Computed values

* BaSrMgSb2 (Cmc21): r2SCAN+rVV10 isochoric heat capacity C_V at T = 50 K 60.0 J/(mol K), isochoric heat capacity C_V at T = 100 K 97.0 J/(mol K), isochoric heat capacity C_V at T = 200 K 116.0 J/(mol K), isochoric heat capacity C_V at T = 298 K 120.5 J/(mol K), isochoric heat capacity C_V at T = 600 K 123.5 J/(mol K), isochoric heat capacity C_V at T = 1000 K 124.5 J/(mol K)
* CuMgVO4 (Cmcm, orthorhombic): r²SCAN isochoric heat capacity C_V at T = 50 K 23.1 J/(mol K), isochoric heat capacity C_V at T = 100 K 57.4 J/(mol K), isochoric heat capacity C_V at T = 200 K 107.1 J/(mol K), isochoric heat capacity C_V at T = 298 K 132.3 J/(mol K), isochoric heat capacity C_V at T = 600 K 160.3 J/(mol K), isochoric heat capacity C_V at T = 1000 K 169.4 J/(mol K)
* Sr2FePdO6 (R-3): r2SCAN+U isochoric heat capacity C_V at T = 50 K 38 J/(mol K), isochoric heat capacity C_V at T = 100 K 101 J/(mol K), isochoric heat capacity C_V at T = 200 K 176 J/(mol K), isochoric heat capacity C_V at T = 298 K 208 J/(mol K), isochoric heat capacity C_V at T = 600 K 237 J/(mol K), isochoric heat capacity C_V at T = 1000 K 245 J/(mol K)
* CrN2 (chromium dinitride) (P-6m2, hexagonal): r²SCAN isochoric heat capacity C_V at T = 50 K 0.6 J/(mol K), isochoric heat capacity C_V at T = 100 K 5.7 J/(mol K), isochoric heat capacity C_V at T = 200 K 24.0 J/(mol K), isochoric heat capacity C_V at T = 298 K 39.9 J/(mol K), isochoric heat capacity C_V at T = 600 K 62.1 J/(mol K), isochoric heat capacity C_V at T = 1000 K 69.6 J/(mol K)
* InNbO3 (R-3): r2SCAN+rVV10 isochoric heat capacity C_V at T = 50 K 29.0 J/(mol K), isochoric heat capacity C_V at T = 100 K 51.5 J/(mol K), isochoric heat capacity C_V at T = 200 K 82.5 J/(mol K), isochoric heat capacity C_V at T = 298 K 99.0 J/(mol K), isochoric heat capacity C_V at T = 600 K 116.5 J/(mol K), isochoric heat capacity C_V at T = 1000 K 121.5 J/(mol K)
* VBe12 (vanadium beryllide) (I4/mmm, tetragonal): r²SCAN isochoric heat capacity C_V at T = 50 K 3 J/(mol K), isochoric heat capacity C_V at T = 100 K 31 J/(mol K), isochoric heat capacity C_V at T = 200 K 129 J/(mol K), isochoric heat capacity C_V at T = 298 K 202 J/(mol K), isochoric heat capacity C_V at T = 600 K 285 J/(mol K), isochoric heat capacity C_V at T = 1000 K 309 J/(mol K)
* Ca2MnN3 (P-1, triclinic): r²SCAN isochoric heat capacity C_V at T = 50 K 15.0 J/(mol K), isochoric heat capacity C_V at T = 100 K 49.8 J/(mol K), isochoric heat capacity C_V at T = 200 K 93.6 J/(mol K), isochoric heat capacity C_V at T = 298 K 115.2 J/(mol K), isochoric heat capacity C_V at T = 600 K 138.6 J/(mol K), isochoric heat capacity C_V at T = 1000 K 145.2 J/(mol K)
* Cu2MgSnTe4 (P-42m, tetragonal): r2SCAN+rVV10 isochoric heat capacity C_V at T = 50 K 86.4 J/(mol K), isochoric heat capacity C_V at T = 100 K 147.2 J/(mol K), isochoric heat capacity C_V at T = 200 K 182.4 J/(mol K), isochoric heat capacity C_V at T = 298 K 191.2 J/(mol K), isochoric heat capacity C_V at T = 600 K 197.6 J/(mol K), isochoric heat capacity C_V at T = 1000 K 198.4 J/(mol K)
* Ba5SeS4 (Immm): r2SCAN+rVV10 isochoric heat capacity C_V at T = 50 K 106 J/(mol K), isochoric heat capacity C_V at T = 100 K 188 J/(mol K), isochoric heat capacity C_V at T = 200 K 231 J/(mol K), isochoric heat capacity C_V at T = 298 K 241 J/(mol K), isochoric heat capacity C_V at T = 600 K 247 J/(mol K), isochoric heat capacity C_V at T = 1000 K 249 J/(mol K)
* Ca3GaN3 (Cmcm): r²SCAN isochoric heat capacity C_V at T = 50 K 19.6 J/(mol K), isochoric heat capacity C_V at T = 100 K 65.1 J/(mol K), isochoric heat capacity C_V at T = 200 K 119.7 J/(mol K), isochoric heat capacity C_V at T = 298 K 143.5 J/(mol K), isochoric heat capacity C_V at T = 600 K 165.2 J/(mol K), isochoric heat capacity C_V at T = 1000 K 171.5 J/(mol K)
* In8As7P (F-43m, cubic): r2SCAN+rVV10 isochoric heat capacity C_V at T = 50 K 144 J/(mol K), isochoric heat capacity C_V at T = 100 K 264 J/(mol K), isochoric heat capacity C_V at T = 200 K 354 J/(mol K), isochoric heat capacity C_V at T = 298 K 378 J/(mol K), isochoric heat capacity C_V at T = 600 K 394 J/(mol K), isochoric heat capacity C_V at T = 1000 K 397 J/(mol K)
* AgSc(CO3)2 (C2/c, monoclinic): r²SCAN isochoric heat capacity C_V at T = 50 K 38 J/(mol K), isochoric heat capacity C_V at T = 100 K 83 J/(mol K), isochoric heat capacity C_V at T = 200 K 131 J/(mol K), isochoric heat capacity C_V at T = 298 K 159 J/(mol K), isochoric heat capacity C_V at T = 600 K 207 J/(mol K), isochoric heat capacity C_V at T = 1000 K 230 J/(mol K)
* orthorhombic MgB12C2: r²SCAN isochoric heat capacity C_V at T = 50 K 3 J/(mol K), isochoric heat capacity C_V at T = 100 K 21 J/(mol K), isochoric heat capacity C_V at T = 200 K 86 J/(mol K), isochoric heat capacity C_V at T = 298 K 160 J/(mol K), isochoric heat capacity C_V at T = 600 K 290 J/(mol K), isochoric heat capacity C_V at T = 1000 K 340 J/(mol K)
* Lu2Cu(SO4)2(TeO3)2 (P-1, triclinic): r²SCAN isochoric heat capacity C_V at T = 50 K 84 J/(mol K), isochoric heat capacity C_V at T = 100 K 181 J/(mol K), isochoric heat capacity C_V at T = 200 K 298 J/(mol K), isochoric heat capacity C_V at T = 298 K 370 J/(mol K), isochoric heat capacity C_V at T = 600 K 464 J/(mol K), isochoric heat capacity C_V at T = 1000 K 500 J/(mol K)
* LaBiO4 (P21/c): r²SCAN isochoric heat capacity C_V at T = 50 K 25.2 J/(mol K), isochoric heat capacity C_V at T = 100 K 59.4 J/(mol K), isochoric heat capacity C_V at T = 200 K 102.0 J/(mol K), isochoric heat capacity C_V at T = 298 K 122.4 J/(mol K), isochoric heat capacity C_V at T = 600 K 141.6 J/(mol K), isochoric heat capacity C_V at T = 1000 K 146.4 J/(mol K)
* Ca2PF (Pmmn, orthorhombic): r²SCAN isochoric heat capacity C_V at T = 50 K 15.6 J/(mol K), isochoric heat capacity C_V at T = 100 K 50.8 J/(mol K), isochoric heat capacity C_V at T = 200 K 82.0 J/(mol K), isochoric heat capacity C_V at T = 298 K 90.8 J/(mol K), isochoric heat capacity C_V at T = 600 K 97.6 J/(mol K), isochoric heat capacity C_V at T = 1000 K 98.8 J/(mol K)
* CaGa2O4 (calcium gallate) (Fd-3m, cubic): r²SCAN isochoric heat capacity C_V at T = 50 K 14.7 J/(mol K), isochoric heat capacity C_V at T = 100 K 51.8 J/(mol K), isochoric heat capacity C_V at T = 200 K 107.8 J/(mol K), isochoric heat capacity C_V at T = 298 K 135.8 J/(mol K), isochoric heat capacity C_V at T = 600 K 163.1 J/(mol K), isochoric heat capacity C_V at T = 1000 K 170.1 J/(mol K)
* BiCuS (P1, triclinic): r²SCAN isochoric heat capacity C_V at T = 50 K 34.5 J/(mol K), isochoric heat capacity C_V at T = 100 K 52.8 J/(mol K), isochoric heat capacity C_V at T = 200 K 66.9 J/(mol K), isochoric heat capacity C_V at T = 298 K 70.8 J/(mol K), isochoric heat capacity C_V at T = 600 K 73.8 J/(mol K), isochoric heat capacity C_V at T = 1000 K 74.4 J/(mol K)
* FeGe (C2/m): r²SCAN isochoric heat capacity C_V at T = 50 K 11.6 J/(mol K), isochoric heat capacity C_V at T = 100 K 29.4 J/(mol K), isochoric heat capacity C_V at T = 200 K 42.8 J/(mol K), isochoric heat capacity C_V at T = 298 K 46.4 J/(mol K), isochoric heat capacity C_V at T = 600 K 49.0 J/(mol K), isochoric heat capacity C_V at T = 1000 K 49.6 J/(mol K); vs measured: FeGe (cubic B20, P213): heat capacity 51.7 J/(mol K) (single crystal, 298 K, heat-pulse calorimetry)
* K3LiSi4 (Pnma, orthorhombic): r²SCAN isochoric heat capacity C_V at T = 50 K 68.0 J/(mol K), isochoric heat capacity C_V at T = 100 K 120.0 J/(mol K), isochoric heat capacity C_V at T = 200 K 164.8 J/(mol K), isochoric heat capacity C_V at T = 298 K 180.8 J/(mol K), isochoric heat capacity C_V at T = 600 K 194.4 J/(mol K), isochoric heat capacity C_V at T = 1000 K 197.6 J/(mol K)
* AgZnF6 (R-3, rhombohedral): r²SCAN isochoric heat capacity C_V at T = 50 K 36.0 J/(mol K), isochoric heat capacity C_V at T = 100 K 90.4 J/(mol K), isochoric heat capacity C_V at T = 200 K 148.0 J/(mol K), isochoric heat capacity C_V at T = 298 K 171.2 J/(mol K), isochoric heat capacity C_V at T = 600 K 191.2 J/(mol K), isochoric heat capacity C_V at T = 1000 K 196.8 J/(mol K)
* LaIr2O6 (P-31m, trigonal): r²SCAN isochoric heat capacity C_V at T = 50 K 35.1 J/(mol K), isochoric heat capacity C_V at T = 100 K 75.6 J/(mol K), isochoric heat capacity C_V at T = 200 K 137.7 J/(mol K), isochoric heat capacity C_V at T = 298 K 173.7 J/(mol K), isochoric heat capacity C_V at T = 600 K 208.8 J/(mol K), isochoric heat capacity C_V at T = 1000 K 218.7 J/(mol K)
* TiSnO3 (P21/m, monoclinic): r2SCAN+rVV10 isochoric heat capacity C_V at T = 50 K 20.5 J/(mol K), isochoric heat capacity C_V at T = 100 K 45.5 J/(mol K), isochoric heat capacity C_V at T = 200 K 79.5 J/(mol K), isochoric heat capacity C_V at T = 298 K 97.5 J/(mol K), isochoric heat capacity C_V at T = 600 K 116.0 J/(mol K), isochoric heat capacity C_V at T = 1000 K 121.5 J/(mol K)
* Hf2N2S (P-3m1): r²SCAN isochoric heat capacity C_V at T = 50 K 19.0 J/(mol K), isochoric heat capacity C_V at T = 100 K 48.0 J/(mol K), isochoric heat capacity C_V at T = 200 K 80.0 J/(mol K), isochoric heat capacity C_V at T = 298 K 97.5 J/(mol K), isochoric heat capacity C_V at T = 600 K 116.0 J/(mol K), isochoric heat capacity C_V at T = 1000 K 121.5 J/(mol K)